Electron affinity
- phosphorus: 0.75 eV
- sulfur: 2.08 eV
- chlorine: 3.61 eV
- argon: no stable anion
- potassium: 0.50 eV
- calcium: 0.025 eV
- scandium: 0.18 eV
- titanium: 0.076 eV
- vanadium: 0.53 eV
- chromium: 0.68 eV